DFT results

[HSE03] Ce₃Na₂RbS₆ [C2/m]: volume per atom = 27.2 Å³/atom
[r²SCAN+rVV10] TiPdSe₂ [C2/m]: volume per atom = 21.7 Å³/atom
[PBEsol] RbMgCuTe2 [I-4m2]: volume per atom = 28.9 Å³/atom
[r2SCAN] Re₃K₂S₆ [C2/c]: volume per atom = 21.9 Å³/atom; vs experimental value: volume 21.43 Å³/atom (diffraction)
[LDA] K2TiBr4I2 [C2/m]: volume per atom = 29.6 Å³/atom
[r²SCAN+rVV10] HfLa₃Tl₃S₈ [R3̄m]: volume per atom = 29.2 Å³/atom
[r2SCAN] NaLi2As [R3m]: volume per atom = 20.7 Å³/atom
[r2SCAN] Hf₈Si [I4/mmm]: volume per atom = 20.9 Å³/atom